Calculated properties

compound & symmetry & system & measured & functional & remark & result \\
\hline
Y$_{3}$Au$_{4}$Al$_{4}$ & Immm, no. 71 & - & - & DFT (r2SCAN) & - & field gradient Vzz (Al) 1.33 ×10²¹ V/m²; field gradient's asymmetry (Al) 0.61; quadrupole coupling size (Al) 4.70 MHz; highest NQR line (Al) 1.33 MHz \\
Pt$_{3}$Al$_{2}$ & I4/mmm, no. 139 & - & - & DFT (r2SCAN) & - & plasma frequency 6.74 eV; rms Fermi velocity 9.02 ×10⁵ m/s; resistivity times mean free path 9.97 ×10⁻¹⁶ Ω m²; lowest plasma frequency 5.47 eV; highest plasma frequency 7.30 eV; resistivity times mean free path along best axis 8.44 ×10⁻¹⁶ Ω m² \\
Cd$_{2}$Mn$_{3}$O$_{8}$ & C2/m, no. 12 & - & - & r²SCAN+U & - & elastic constant (C44) 84.6 GPa; elastic constant (C55) 53.9 GPa; elastic constant (C66) 29.1 GPa; elastic constant (C15) 3.6 GPa; elastic constant (C25) -2.2 GPa; elastic constant (C35) -35.0 GPa \\
wolframite-type NiWO$_{4}$ & - & (100) in-plane biaxial strain of -3% & unstrained NiWO4 (P2/c): ordered moment 2.25 μB (single crystal, for Ni, single-crystal neutron diffraction) & DFT (r2SCAN) & not the ground state & largest spin moment on one atom 1.665 μB; energy relative to the unstrained cell 17.94 meV/atom; mean in-plane stress, positive in tension -9.128 GPa \\
Cd$_{2}$Co$_{3}$O$_{8}$ & P$\bar{1}$, no. 2 & - & - & hybrid DFT (HSE06) & - & computed band gap 2.33 eV \\
AlPSe3S & P1 & (1-11) surface, ending in half a plane of Se over S, from the bulk band edges & - & r²SCAN+rVV10 & - & surface ionization energy 6.91 eV \\
bilayer with MoTe$_{2}$ on top of MgAl$_{2}$S$_{4}$ & - & - & - & HSE06 with r²SCAN's spin-orbit shift & - & computed lower sheet's gap 3.02 eV; computed upper sheet's gap 1.37 eV \\
Cs2NaLiTe2 & P-4m2 & - & - & WC & - & volume 36.9 Å³ per atom \\
MnMoTeO$_{6}$ & P2$_{1}$2$_{1}$2, no. 18 & - & - & r²SCAN+U+rVV10 & - & electron mass (along a) 1.0 m_e; electron mass (along b) 1.3 m_e; electron mass (along c) 12 m_e \\
W$_{2}$Mo$_{3}$S$_{2}$Se$_{8}$ & Cm, no. 8 & - & - & rVV10 & - & computed smallest direct gap 1.347 eV \\
ZnIrSbO$_{6}$ & P4$_{2}$nm, no. 102 & - & - & DFT (r2SCAN) & - & field gradient Vzz (Zn) 2.83 ×10²¹ V/m²; field gradient's asymmetry (Zn) 0.56; quadrupole coupling size (Zn) 8.35 MHz; highest NQR line (Zn) 2.37 MHz; field gradient Vzz (Sb) 7.98 ×10²¹ V/m²; field gradient's asymmetry (Sb) 0.38 \\
film of TiC (100) on AgGaS$_{2}$ (110) & - & - & - & r²SCAN+rVV10 & this method failed a lab check: work of separation & work of separation 0.68 J/m² \\